Calculated properties

orthorhombic WMoRu$_{2}$ (Cmmm, #65), same cell size and shape as WMoPt$_{2}$ by OFR2 → computed band-gap energy 0.00 eV
zinc blende BeO by HSE06 → computed band-gap energy 8.70 eV [expt.: BeO (wurtzite, P63mc): band gap = 10.6 eV]
Mg2NiGa (P63/mmc) by r2SCAN → computed band-gap energy 0.00 eV
tetragonal Sc$_{2}$GeSi$_{2}$ (P4/mbm, #127) by HSEsol → computed band-gap energy 0.00 eV
hexagonal CaCu$_{2}$Ga$_{3}$ (P6/mmm, #191) by BEEF-vdW → computed band-gap energy 0.00 eV
L12 MnPt$_{3}$ (Pm$\bar{3}$m, #221), (110) plane strained biaxially by +1.6% by r2SCAN+rVV10 → computed band-gap energy 0.00 eV
orthorhombic CrMn$_{2}$Si$_{6}$ (C222, #21) by HSE06 → computed band-gap energy 0.32 eV
CdTh(AsO4)2 (I-4m2) by HSE06 → computed band-gap energy 5.09 eV